* Zn3IrAu2 [P4/mmm]: HSE06 (remark: without LO-TO splitting) maximum zone-center phonon frequency (no LO-TO splitting) 205 1/cm
* wurtzite InP [P63mc]: r2SCAN (remark: without LO-TO splitting) maximum zone-center phonon frequency (no LO-TO splitting) 332 1/cm; vs experimental value: InP (zinc blende (B3), F-43m): highest zone-centre phonon = 306.9 cm⁻¹ (confocal micro-Raman)
* MgSn4Se5 [C2/m]: PBEsol (remark: without LO-TO splitting) maximum zone-center phonon frequency (no LO-TO splitting) 200 1/cm
* kusachiite (CuBi$_{2}$O$_{4}$): PBEsol+U (remark: without LO-TO splitting) maximum zone-center phonon frequency (no LO-TO splitting) 554 1/cm; vs experimental value: CuBi2O4 (P4/ncc): highest zone-centre phonon = 589 cm⁻¹ (film, 700 nm, 295 K, Raman)
* Sc$_{2}$AgRbS$_{4}$ [P-6m2], fixed RbKSc$_{2}$S$_{4}$ cell: r2SCAN (remark: without LO-TO splitting) maximum zone-center phonon frequency (no LO-TO splitting) 356 1/cm
* LiPF6 [R-3]: r2SCAN (remark: without LO-TO splitting) maximum zone-center phonon frequency (no LO-TO splitting) 810 1/cm
* Bi$_{2}$BaO$_{4}$ [C2/m], pressurized to 1.5 GPa: rVV10 (remark: without LO-TO splitting) maximum zone-center phonon frequency (no LO-TO splitting) 615 1/cm
* GaFeMn$_{2}$ [P4/mmm]: r2SCAN (remark: doubtful: it relaxed to a cell whose proportions differ from the given one's by over 8%; without LO-TO splitting) maximum zone-center phonon frequency (no LO-TO splitting) 267 1/cm